Within DFT-HSE06, PtGeAs in Pbca is found to have a calculated least direct gap of 0.37 eV, a calculated band gap with spin-orbit coupling of 0.36 eV and a calculated least direct gap with spin-orbit coupling of 0.36 eV.
Al8SiO14 in Pmc21 was studied in DFT-HSE06, where its calculated least direct gap equals 5.12 eV and its calculated band gap with spin-orbit coupling equals 5.12 eV.
Within DFT-HSE06, Ca4Se3S in P4/mmm is found to have a calculated least direct gap of 3.02 eV, a calculated band gap with spin-orbit coupling of 2.88 eV and a calculated least direct gap with spin-orbit coupling of 2.88 eV.
monoclinic TiSnO<sub>3</sub> in P2<sub>1</sub>/m was studied in DFT-HSE06, where its calculated least direct gap equals 3.21 eV, its calculated band gap with spin-orbit coupling equals 3.08 eV and its calculated least direct gap with spin-orbit coupling equals 3.20 eV. Experiment gives TiSnO3 (R-3) a band gap of 1.82 eV (powder, diffuse reflectance).
trigonal PbCuNiF<sub>6</sub> in P-31c was studied in DFT-HSE06, where its calculated least direct gap equals 4.03 eV and its calculated band gap with spin-orbit coupling equals 4.02 eV.
Within DFT-HSE06, C6H15BrN3NaO3 in P31c is found to have a calculated least direct gap of 5.93 eV and a calculated band gap with spin-orbit coupling of 5.83 eV.
Within DFT-HSE06, rhombohedral La<sub>6</sub>CrO<sub>12</sub> in R-3 is found to have a calculated least direct gap of 2.05 eV and a calculated band gap with spin-orbit coupling of 2.04 eV.
tetragonal Rb<sub>3</sub>Nb(O<sub>2</sub>)<sub>4</sub> in I-42m was studied in DFT-HSE06, where its calculated least direct gap equals 4.81 eV and its calculated band gap with spin-orbit coupling equals 4.65 eV.
Within DFT-HSE06, trigonal Cm<sub>2</sub>SnI<sub>2</sub> in P-3m1 is found to have a calculated least direct gap of 0.31 eV and a calculated band gap with spin-orbit coupling of 0.26 eV.
triclinic PtTe<sub>2</sub>Cl<sub>6</sub> in P-1 was studied in DFT-HSE06, where its calculated least direct gap equals 2.98 eV.
Within DFT-HSE06, K2AgIn3Se6 in C2/c (on the r2SCAN+rVV10 structure) is found to have a calculated least direct gap of 2.10 eV.
Within DFT-HSE06, rhombohedral CuAsS<sub>2</sub> in R-3 is found to have a calculated least direct gap of 2.02 eV and a calculated band gap with spin-orbit coupling of 1.77 eV.
Rb2Hf3OF12 in R-3m was studied in DFT-HSE06, where its calculated least direct gap equals 8.42 eV, its calculated band gap with spin-orbit coupling equals 8.38 eV and its calculated least direct gap with spin-orbit coupling equals 8.38 eV.
Within DFT-r2SCAN, monoclinic Rb<sub>2</sub>NaGaO<sub>3</sub> in C2/m is found to have a calculated least direct gap of 3.32 eV.
lithium niobite (LiNbO<sub>2</sub>) was studied in DFT-HSE06, where its calculated least direct gap equals 2.44 eV, its calculated band gap with spin-orbit coupling equals 2.38 eV, its density equals 5.81 g/cm³ and its energy above competing phases equals -118 meV/atom.
Within DFT-HSE06, Cd2BeO3 in Cmc21 is found to have a calculated least direct gap of 2.41 eV, a density of 6.47 g/cm³ and an energy above competing phases of 60 meV/atom.